Zr5CN4 [Immm] was studied in PBEsol, where its volume equals 12 Å³/atom.
VZn5Ag2 [I4/mmm] was studied in PBEsol, where its volume equals 14 Å³/atom.
Within HSE12s, SrAgIn [Imm2] is found to have a volume of 28 Å³/atom.
La3AgSn [C2/m] was studied in r²SCAN, where its volume equals 31 Å³/atom.
Within r²SCAN, TiPdZn [P-3m1] is found to have a volume of 15 Å³/atom.
Within PBEsol, Cd3GeS3Te [Amm2] ((001) plane strained biaxially by -1.5%) is found to have a volume of 25 Å³/atom.
Within r²SCAN, Ge2WO5 [P1] is found to have a volume of 15 Å³/atom.
La5AuIn2 [I4/mcm] was studied in r²SCAN, where its volume equals 32 Å³/atom.
tetragonal SiS2 [I-42d] was studied in PBEsol, where its volume equals 22 Å³/atom. In the lab, it shows a volume of 21.34 Å³/atom (diffraction).
C12H10N2O5Pb [Cc] was studied in r2SCAN+rVV10, where its volume equals 11 Å³/atom.
Na2CaO2 [P-3m1] was studied in r²SCAN, where its volume equals 14 Å³/atom.
Within r²SCAN, ScZrAs [P4/nmm] is found to have a volume of 20 Å³/atom.
rock-salt ZrC [Fm-3m] ((110) plane strained biaxially by -3%) was studied in LDA, where its volume equals 12 Å³/atom. In the lab, unstrained ZrC (Fm-3m) shows a volume of 12.98 Å³/atom (298 K, diffraction).
Within r2SCAN+U, Li2V(PO4)F2 [Pnma] is found to have a volume of 10 Å³/atom.
Within r²SCAN, CaRuB4 [Pbam] is found to have a volume of 10 Å³/atom.
NaLiMgF4 [Imma] was studied in r²SCAN, where its volume equals 12 Å³/atom.
Be2ZnHgSe4 [I-4] was studied in PBEsol, where its volume equals 21 Å³/atom.
Within r²SCAN, Ca2RuPdSn4 [Amm2] is found to have a volume of 23 Å³/atom.
Bi2GaSnTe6 [P3m1] was studied in r2SCAN+rVV10, where its volume equals 34 Å³/atom.
Within r²SCAN, ScCr2AlO6 [R3] (ε_[0001] = +1.6%, uniaxial) is found to have a volume of 10 Å³/atom.
Within r²SCAN, Hf3C [P6322] is found to have a volume of 18 Å³/atom.
Within HSE06, fergusonite LuNbO4 is found to have a volume of 12 Å³/atom.
Within r2SCAN+U, hexagonal RbNiF3 is found to have a volume of 14 Å³/atom. As measured, RbNiF3 (P63/mmc) has a volume of 14.10 Å³/atom (diffraction).
Within r2SCAN+rVV10, YScBr6 [C2] is found to have a volume of 32 Å³/atom.
Within AM05, YPdIn [P-62m] is found to have a volume of 21 Å³/atom.
MgCuP [P-62m] was studied in r²SCAN, where its volume equals 15 Å³/atom.
Within PBEsol, Fe12Co3Ni [Pm-3m] is found to have a volume of 11 Å³/atom.
Pu2OSeBr2 [Pmc21] was studied in r2SCAN+rVV10, where its volume equals 27 Å³/atom.
FeB2 [Pmmn] was studied in r²SCAN, where its volume equals 8 Å³/atom. Experimentally, FeB2 (P6/mmm) has a volume of 8.12 Å³/atom (diffraction).
Sr2Pd3Ge [R-3m] was studied in r²SCAN, where its volume equals 20 Å³/atom.
Ag2ZnSnS4 [Pmn21] was studied in r2SCAN+rVV10, where its volume equals 23 Å³/atom.
Pt3Ti2CuAl6 [Cmmm] was studied in EAM (force field) (remark: doubtful: it relaxed to a cell whose proportions differ from the given one's by over 8%), where its volume equals 15 Å³/atom.